First-principles data

We ran r²SCAN+rVV10 on monoclinic SnSeS (C2/m, no. 12) and found that its atomic volume is 25.1 Å³/atom.
We ran r²SCAN+rVV10 on monoclinic Fr5NaI6 (C2/m, no. 12) and found that its atomic volume is 54.4 Å³/atom.
When Zn3AgCu2 (P4/mmm) is calculated with SG4, the atomic volume is 13.3 Å³/atom.
When C18H16O2 (P21/c) is calculated with r²SCAN+rVV10, the atomic volume is 8.7 Å³/atom.
When orthorhombic TaRh (Pmma, no. 51) is calculated with HSEsol, the atomic volume is 15.2 Å³/atom.
When HgCd3Te4 (R3m) is calculated with HSE06, the atomic volume is 35.3 Å³/atom.
We ran PBEsol on hexagonal LiBa2AgP2 (P-6m2, no. 187) and found that its atomic volume is 25.1 Å³/atom.
When rhombohedral Tl2NiRh3F12 (R-3m, no. 166) is calculated with r²SCAN+U, the atomic volume is 15.8 Å³/atom.
When NaUP3O11 (P21/c) is calculated with r2SCAN, the atomic volume is 14.0 Å³/atom.
We ran BEEF-vdW on tetragonal Mg3PtPd2 (P4/mmm, no. 123) and found that its atomic volume is 16.4 Å³/atom.
We ran PET-MAD-S 1.6 (machine-learned potential) on orthorhombic Ni2PdS4 (Cmmm, no. 65) and found that its atomic volume is 15.6 Å³/atom.
When orthorhombic La2ZrTaGe2 (Immm, no. 71) is calculated with r2SCAN, the atomic volume is 24.5 Å³/atom.
We ran HSE06 on rhombohedral ordered Mg0.25Hg0.75Se0.25Te0.75 (R3m, no. 160) ((0001)-plane biaxial strain: +0.8%) and found that its atomic volume is 33.8 Å³/atom.
We ran PBEsol on orthorhombic Rh4Pt3 (Imm2, no. 44) and found that its atomic volume is 14.1 Å³/atom.
We ran HSE06 on Rb2TiO2(OH)2 (C2/c) and found that its atomic volume is 17.3 Å³/atom.
We ran SevenNet-l3i5+D3(BJ) (machine-learned potential) on tetragonal Ac2HfN2S2 (I4/mmm, no. 139) (uniaxially strained by +3% along [001]) and found that its atomic volume is 19.7 Å³/atom.
We ran r²SCAN+rVV10 on monoclinic Tl3DySb2S6 (C2/m, no. 12) and found that its atomic volume is 25.6 Å³/atom.
When Au5SnGe (P4/mmm) is calculated with r2SCAN, the atomic volume is 19.3 Å³/atom.
We ran r²SCAN+rVV10 on monoclinic SrGeSe2 (P2_1/c, no. 14) and found that its atomic volume is 27.5 Å³/atom.
When trigonal LiIrTe2 (P-3m1, no. 164) is calculated with LDA, the atomic volume is 20.3 Å³/atom.
We ran r2SCAN on tetragonal LaTeSe2O (P4/nmm, no. 129) ((001)-plane biaxial strain: +0.75%) and found that its atomic volume is 24.2 Å³/atom.
When NaLiB2C2 (P-3m1) is calculated with r2SCAN, the atomic volume is 8.5 Å³/atom.
When orthorhombic Ba2Ag3In5 (Ibam, no. 72) is calculated with r2SCAN, the atomic volume is 27.6 Å³/atom.
We ran r2SCAN on K2Ba3Ta2W2O15 (P-3m1) and found that its atomic volume is 14.3 Å³/atom.
We ran SevenNet-0 (machine-learned potential) on cubic MgY3C (Pm-3m, no. 221) (uniaxially strained by +1% along [110]) and found that its atomic volume is 24.8 Å³/atom.
When monoclinic SrIrZn2 (Cm, no. 8) is calculated with BEEF-vdW, the atomic volume is 23.0 Å³/atom.
When tetragonal SrYTe2 (P4/mmm, no. 123) is calculated with r²SCAN+rVV10, the atomic volume is 32.2 Å³/atom.
We ran r2SCAN on monoclinic Li2Cr3PaN6 (C2/m, no. 12) and found that its atomic volume is 9.8 Å³/atom.
When monoclinic KSrCoBr5 (C2/c, no. 15) is calculated with r²SCAN+U+rVV10, the atomic volume is 35.2 Å³/atom.
When orthorhombic K2AgAs (Cmcm, no. 63) is calculated with r²SCANh, the atomic volume is 29.8 Å³/atom. In the lab, K2AgAs (C2221) shows a volume of 29.86 Å³/atom (diffraction).
We ran r2SCAN on trigonal BaCaPuO6 (P-31c, no. 163) and found that its atomic volume is 17.5 Å³/atom.
When tetragonal ScMn2Ni9 (P4/mmm, no. 123) is calculated with r2SCAN, the atomic volume is 11.6 Å³/atom.